Values from experiment

[experimental] LaNi2 (Fd-3m, 24 atoms per cell, diffraction): unit-cell volume = 397.6 Å³, or 16.56 Å³ per atom
[experimental] V3Sn (Pm-3n, 8 atoms per cell, powder): unit-cell volume = 120.6 Å³, or 15.07 Å³ per atom